At the DFT-LDA level, the (100) surface of Bi2CuO4 [I4/mmm] (3.9 Å film) shows a vacuum work function of 5.06 eV. Experimentally, Bi2CuO4 (P4/ncc) has a work function of 5.79 eV (film, UPS secondary-electron cutoff). According to r2SCAN meta-GGA, a (0001) slab of InVTiC [P$\bar{3}$m1] (terminated by In over V) has a vacuum work function of 4.24 eV. According to DFT-LDA, the neutral point defect Cu$_{\mathrm{Sn}}$ in a sheet of SnCu$_{2}$Br$_{6}$ (36 atoms per supercell) (remark: doubtful) has a vacuum work function of 6.26 eV. According to HSE06 hybrid DFT, a (10$\bar{1}$0) slab of In$_{3}$PAs$_{2}$ [P$\bar{3}$m1] (10.2 Å slab) has a vacuum work function of 4.57 eV. At the r2SCAN+SOC level, a (001) slab of Ir$_{8}$W [I4/mmm] (3.8 Å slab) shows a vacuum work function of 5.49 eV. At the r2SCAN meta-GGA level, the (211) surface of Ta2NbB2 [P4/mbm] shows a vacuum work function of 3.99 eV. At the r2SCAN meta-GGA level, a (001) slab of Hf$_{3}$CN$_{2}$ [Immm] (terminated by HfN over HfC) shows a vacuum work function of 2.81 eV. At the r2SCAN meta-GGA level, a (301) slab of W$_{4}$ZrO$_{12}$ [I4/mmm] (terminated by O over a half-occupied layer of W and 2 O) shows a vacuum work function of 4.05 eV. At the r2SCAN+rVV10 level, a (10$\bar{1}$0) slab of InBiO$_{2}$ [P6$_{3}$/mmc] shows a vacuum work function of 3.86 eV. According to r2SCAN meta-GGA, a (110) slab of ZnRu$_{2}$V [Fm$\bar{3}$m] (4.2 Å slab) has a vacuum work function of 4.77 eV. At the HSE06 hybrid DFT level, the (0001) surface of Co3Ga4 [R-3m] (19.2 Å film) shows a vacuum work function of 4.56 eV. At the r2SCAN meta-GGA level, a (11$\bar{2}$3) slab of Cr$_{3}$N$_{2}$ [R$\bar{3}$c] shows a vacuum work function of 4.32 eV. At the r2SCAN meta-GGA level, the (100) surface of Co23B6 [Fm-3m] (ending in 2 Co over B) shows a vacuum work function of 4.23 eV. According to r2SCAN meta-GGA, a (001) slab of AgMg$_{3}$Ca$_{4}$ [P4/mmm] (terminated by Mg over Ca, Mg, Ca and Mg) has a vacuum work function of 3.36 eV. According to DFT (PBEsol), a (120) slab of NbTi$_{2}$Si [P4$_{2}$/n] has a vacuum work function of 3.80 eV. According to HSE06 hybrid DFT, the (110) surface of Zr3Fe2Cu [P4/mmm] (8.8 Å film) has a vacuum work function of 3.97 eV. According to DFT (PBEsol), a (100) slab of Rb$_{3}$O$_{4}$F [I4/mmm] (8.1 Å slab) has a vacuum work function of 3.59 eV. At the DFT (PBEsol) level, a (110) slab of RhPd$_{2}$BiTe$_{2}$ [Pnma] shows a vacuum work function of 4.49 eV. At the r2SCAN meta-GGA level, a (101) slab of PtMgLaGe$_{2}$ [I$\bar{4}$m2] (terminated by a half-occupied layer of La over Mg) shows a vacuum work function of 2.58 eV. At the r2SCAN meta-GGA level, a (110) slab of PtPu [Cmcm] (terminated by Pu over Pt) shows a vacuum work function of 2.41 eV. At the r2SCAN meta-GGA level, the (100) surface of NiGe2 [Cmce] (ending in Ni over 2 Ge) shows a vacuum work function of 4.36 eV. According to HSE06 hybrid DFT, a thin (101)-oriented layer of MoSi$_{2}$ (≈12 Å thick, Si → Al substitution at the outermost Si sites) has a vacuum work function of 4.40 eV. According to r2SCAN meta-GGA, a (110) slab of Ru$_{2}$Mg$_{3}$ [P4$_{1}$32] (terminated by Mg over 2 Mg and 2 Ru) has a vacuum work function of 3.87 eV. At the r2SCAN+rVV10 level, a (0001) slab of In$_{4}$CdSb$_{4}$S [R3m] (terminated by Sb over In, Sb, In, Sb, In and Sb) shows a vacuum work function of 5.70 eV.